crystal & space group & case & method & result & experimental value \\
\hline
CoFeF6 & P21/c & - & r2SCAN+U & largest atom-resolved magnetic moment 4.06 Bohr magnetons; volume magnetization μ0M 0.11 T; ferromagnetic stabilization energy relative to the lowest competing magnetic order -146 meV per magnetic atom & - \\
KFeCl3 & Pnma & - & r2SCAN+U & calculated min. direct gap 3.42 eV & - \\
GaAlO3 & R-3 & - & DD-r2SCANH with spin-orbit coupling & calculated band gap 7.69 eV & GaAlO3 (alloy, R-3c): band gap 6.45 eV (film, XPS energy-loss onset) \\
KY3Zn4Te2 & R3m & - & r2SCAN & theoretical density 5.18 g/cm3; E_coh per atom 3.26 eV per atom; N(EF) 0.36 per eV per atom & - \\
2H-AlN & - & (0001) biaxial strain, ε = -2% & MEAM (force field) & strain energy per atom 9.765 meV atom⁻¹; mean in-plane stress (negative in compression) -7.745 GPa & - \\
KBeF3 & Cmc21 & - & r2SCAN & high-frequency dielectric constant 1.83 & - \\
RbGeBr3 & R3m & - & Pollmann-Büttner model on r2SCAN+rVV10, with the ions' screening & binding energy of the direct exciton including lattice screening 0.0028 eV; direct-exciton radius r_exc including lattice polarization 100.9 Å & - \\
tetragonal CsO2 & I4/mmm & +2% biaxial strain in the (001) plane & PBEsol & electronic density of states near the Fermi level (within about 0.2 eV) 2.198 states/eV per atom; Fermi velocity averaged over the Fermi surface 0.998 10⁵ m/s; strain energy per atom 2.822 meV atom⁻¹; mean in-plane stress (negative in compression) 0.960 GPa & - \\